Lutetium
First ionization potential: 5.43 eV

Hafnium
First ionization potential: 6.83 eV